Benchmark for Ti5Ge3 (P63/mcm)

Resistivity at 300 K
- calculated, DFT (r2SCAN): 57 μΩ cm
- calculated, phonons alone in r²SCAN, at 300 K: 56.16 μΩ cm
- expt.: 163.9 μΩ cm (298 K)

Formation energy
- calculated, DFT-PBEsol: -0.767 eV/atom
- calculated, PET-MAD (a learned potential that was trained on r²SCAN), at its own relaxed structure and not DFT's: -0.759 eV/atom
- calculated, vdW-DF3-opt2: -0.716 eV/atom
- calculated, r²SCAN-L: -0.68 eV/atom
- calculated, MS2: -0.776 eV/atom
- calculated, vdW-DF-cx: -0.759 eV/atom
- calculated, RPBE: -0.667 eV/atom
- calculated, DFT-PBE: -0.699 eV/atom
- calculated, AM05: -0.771 eV/atom
- calculated, DFT (LDA): -0.776 eV/atom
- calculated, PBE+D3: -0.759 eV/atom
- calculated, DFT (r2SCAN): -0.75 eV/atom
- calculated, hybrid DFT (HSE06): -0.755 eV/atom
- calculated, rVV10: -0.614 eV/atom
- expt.: -558.4 kJ/mol, or -0.7234 eV/atom (formation enthalpy, powder, 298 K, Knudsen effusion mass spectrometry)
- expt.: -558 kJ/mol, or -0.723 eV per atom (formation enthalpy, by the third law with an estimated entropy, at 298 K, by Knudsen effusion mass spectrometry)

Lattice constant c
- calculated, AM05: 5.139 Å
- calculated, optB86b-vdW: 5.172 Å
- calculated, PBE0: 5.17 Å
- calculated, r²SCAN+D4: 5.18 Å
- calculated, DFT-PBEsol: 5.149 Å
- calculated, hybrid DFT (HSE06): 5.176 Å
- calculated, rVV10: 5.229 Å
- calculated, DFT-PBE: 5.215 Å
- calculated, DFT (LDA): 5.091 Å
- calculated, r²SCAN+rVV10: 5.177 Å
- calculated, r²SCAN+D3: 5.155 Å
- calculated, DFT (r2SCAN): 5.198 Å
- calculated, PBE+D3: 5.128 Å
- calculated, RPBE: 5.262 Å
- expt.: 5.228 Å (D8_8)
- expt.: 5.223 Å (Mn5Si3 type, X-ray diffraction)